Calculated properties

We ran r2SCAN meta-GGA on Ca3Mg2Rh (space group C2/c) and found that its interband ε_2 at 3 eV is 5.4 and its interband ε_2 at 5 eV is 2.9.

We ran DFT-LDA on Rb2SbF5 (space group Cmcm) (remark: doubtful) and found that its directional harmonic mean hole mass ⟨1/m_h*⟩⁻¹ is 7.406 m_0.

When Os2AsP3 (space group Pm) is calculated with r2SCAN+rVV10, the ρ is 9.96 g cm⁻³, the signed distance to the hull of all other phases (positive above) is 13 meV per atom and the cohesive energy is 5.67 eV per atom.

When CdZn3Hg2S5Se (space group Cm) (ε_biax = +1.2% in the (001) plane) is calculated with DFT-LDA, the average volume per atom is 22 Å3/atom.

When IrNO2F6 (space group Cmmm) is calculated with r2SCAN+D3(BJ), the highest spin moment of any atom is 1.318 μB.

We ran r2SCAN + SOC on Al2CrS4 (space group Imma) and found that its Cr orbital moment for magnetization along the c axis is -0.023 μB.

We ran r2SCAN with HSE06 band edges on Zr on Y's site in YZnAsO (space group P4/nmm) (remark: further charges may be stable) and found that its zero-phonon line for hole capture in charge state 0 is 1.14 eV, its relaxation energy for hole capture in charge state 0 is 0.30 eV, its mean phonon energy ħω for hole capture at q = 0 is 59 meV, its lower-bound Huang-Rhys factor for capture of a hole by the defect with charge 0 is 5.0, its classical hole capture barrier (q = 0) is 0.59 eV and its emission peak energy for radiative hole capture in charge state 0 is 0.84 eV.

When cesium ditungstate (space group P21/c) is calculated with r2SCAN+U+rVV10, the E_f is -2.3 eV per atom.

We ran r2SCAN meta-GGA on MnFe (space group P4/nmm) and found that its wavelength at the reflectance minimum is 600 nm and its R at the reflectance dip is 55 %.

When NbV2W3 (space group C2/m) is calculated with r2SCAN meta-GGA, the hyperbolic bandwidth is 0.00 eV and the mean interband ε″ (800–2500 nm) is 38.

When MnRhVSe4 (space group P1) is calculated with r2SCAN shifted to the HSE06 gap, the long-wavelength limit of the optical refractive index n_∞ is 4.00, the optical permittivity ε_opt is 16.0, the n at 589 nm is 3.85, the long-wavelength Δn is 0.512, the birefringence (λ = 589 nm) is 0.717 and the direct-transition absorption onset at α = 1 × 10⁴ cm⁻¹ is 0.98 eV.

We ran r2SCAN meta-GGA on YNb2Ir2 (space group I4/mmm) and found that its spectral reflectance R(λ) at 450 nm is 45 %, its spectral reflectance R(λ) at 550 nm is 47 %, its spectral reflectance R(λ) at 633 nm is 46 % and its spectral reflectance R(λ) at 650 nm is 45 %.

We ran r2SCAN+rVV10 on orthorhombic Ba2ZnAs2(010)/tetragonal Ba2ZnN2(001) and found that its interfacial work of separation is 0.58 J m-2, its shortest film–substrate distance is 2.73 Å and its interfacial dipole energy is 1.11 eV.

When BaMgAg2In2 (space group P-3m1) is calculated with r2SCAN meta-GGA, the interband ε_2 at 3 eV is 10 and the interband ε_2 at 5 eV is 3.2.

When the PtTeSe/ZrNBr vdW heterojunction is calculated with r2SCAN+rVV10 with HSE06 band edges, the ΔE_c (PtTeSe relative to ZrNBr) is -0.0690 eV.

When MoNiB (space group P21/m) is calculated with r2SCAN meta-GGA, the Mo-4d N(E_F) per eV per Mo atom is 0.95, the Ni-3d N(E_F) per eV per Ni atom is 0.69 and the B-2p N(E_F) per eV per B atom is 0.15.

We ran r2SCAN+U on cavoite (CaV3O7) and found that its Ca phonon band center is 212 cm-1, its V phonon band center is 364 cm-1 and its O phonon band center is 445 cm-1.

When Ag2HgSiS4 (space group I-42m) is calculated with r2SCAN + SOC (remark: The undoped crystal's own electrons and holes change the coefficient by 10 μV/K or more up to 10¹⁹ per cm³ at 900 K, and the second set's often at heavier doping and lower temperature too. Those values hang on the gap, and on giving electrons and holes the same relaxation time. r2SCAN usually makes a gap too narrow. HSE06 gives these bands a gap of 1.53 eV), the intrinsic carrier concentration n_i at T = 600 K is 1.9e+16 cm^-3 and the intrinsic carrier concentration n_i at T = 900 K is 5e+17 cm^-3.

When octalithium silicate (space group P63cm) (600 K) is calculated with r2SCAN meta-GGA, the 50% quantile of the κ_L-weighted phonon frequency distribution is 103 cm-1 and the 90% quantile of the κ_L-weighted phonon frequency distribution is 202 cm-1.

When B3 aluminum arsenide (structure from r2SCAN relaxation) is calculated with G0W0 from r2SCAN, plus r2SCAN's shift by spin-orbit coupling, the calculated energy band gap is 2.4 eV. When it is measured, the band gap is 2.15 eV (300 K).

We ran r2SCAN+U on K3FeF6 (space group Fm-3m) (remark: has imaginary modes; without LO-TO splitting) and found that its ω_max(Γ) is 553 cm-1.

When Sn3Si2Ge (space group Cm) is calculated with r2SCAN meta-GGA, the lattice parameter a is 7.420 Å, the b is 12.74 Å, the c-axis length is 4.276 Å, the ρ is 4.873 g cm⁻³, the ⟨d_NN⟩ is 2.513 Å and the average distance from Sn to its 4 nearest neighbors is 2.689 Å.

We ran r2SCAN meta-GGA on SrGeIrO6 (space group P-31c) and found that its shear modulus is 50.1 GPa, its Young modulus is 131 GPa, its Poisson's ratio (μ) is 0.31, its ρ is 6.16 g cm⁻³, its bulk modulus of elasticity is 103 GPa and its universal anisotropic index is 1.0.

When La5PtSe4 (space group I4/mmm) is calculated with PBEsol + SOC, the ρ_a(300 K) is 39 μΩ·cm and the c-axis resistivity at 300 K is 76 μΩ·cm.

When NpP2O7 (space group Pa-3) is calculated with r2SCAN shifted to the HSE06 gap, the direct-transition absorption onset at α = 10 × 10⁴ cm⁻¹ is 5.81 eV, the α_direct at λ = 589 nm is 0.00 per μm and the ideal solar cell efficiency for a 0.5 μm thick absorber with direct absorption only is 0.1 %.

When beta-Sn (space group I41/amd) is calculated with r2SCAN meta-GGA, the density of states at the Fermi level is 0.44 per eV per atom.

When pentaniobium trisilicide (space group I4/mcm) (compare: mixture) is calculated with DFT-LDA, the volume in the local-density approximation is 15.55 Å3/atom and the energy of formation ΔE_f (DFT-LDA) is -0.717 eV per atom. In the lab, Nb5Si3 (I4/mcm) shows a volume of 16.03 Å³/atom (diffraction) and a formation enthalpy of -452.2 kJ/mol.

When the (100) Zr2TaGe2 surface (space group P4/mbm) (3.5 Å thick layer) is calculated with MS-PBEl (remark: doubtful: it includes the strain energy of another functional's geometry), the specific surface energy is 2.4 J m-2.

When a vanadium atom occupying an In lattice site in InSbS3 (space group Pnma) is calculated with HSE06 hybrid DFT, the zero-phonon line for hole capture in charge state -1 is 1.53 eV, the relaxation energy for hole capture in charge state -1 is 0.33 eV, the mean phonon energy ħω for hole capture at q = -1 is 30 meV, the lower-bound Huang-Rhys factor for capture of a hole by the defect with charge -1 is 10.9, the classical hole capture barrier (q = -1) is 1.09 eV and the emission peak energy for radiative hole capture in charge state -1 is 1.20 eV.

When LaNi2Zn (space group R-3m) is calculated with r2SCAN meta-GGA, the density of states at the Fermi level is 0.54 per eV per atom.

When the Ga(Zn) defect in Sr2ZnIn2 (space group C2/m) (1/6 substitution) is calculated with DFT (PBEsol), the DOS near E_F (about ±0.4 eV) is 0.641 states/eV per atom.

When Sc5ZrP6 (space group C2/m) is calculated with r2SCAN meta-GGA, the resistivity–mean free path product along the worst axis is 29.5 ×10⁻¹⁶ Ω m².